Calculated properties

compound	symmetry	case	functional	atomic volume [Å³/atom]	experimental value
trigonal ZrCo3Ga2	P-3m1, trigonal	-	r²SCAN	13	-
tetragonal PdPtAgGa	I4/mmm, tetragonal	(001) biaxial strain, ε = +2%	r²SCAN	15	-
hexagonal Ni2SnSb	P-6m2, hexagonal	-	vdW-DF3-opt2	17	-
OsGa3	P42/mnm	-	r2SCAN+rVV10	18	-
triclinic C20H16N14Ni	P-1, triclinic	-	r2SCAN+rVV10	10	-
cubic W3Pb	Pm-3n, cubic	-	r²SCAN	17	-
cubic LaPb	Pm-3m, cubic	-	HSE	32	-
rhombohedral Fe3Co2	R-3m, rhombohedral	-	r²SCAN	11	-
tetragonal Tl4NpO5	I4/m, tetragonal	-	r²SCAN	19	-
trigonal Pd2ScTe4	P-3m1, trigonal	-	r2SCAN+rVV10	24	-
CsZn4BiAs2	P4/mmm	at 2 GPa	GGA-PBEsol	23	-
monoclinic ScBiO3	Cc, monoclinic	-0.75% uniaxial strain parallel to [001]	MACE-MPA-0+D3(BJ) (machine-learned potential)	14	unstrained ScBiO3 (C2): volume 13.73 Å³/atom (diffraction)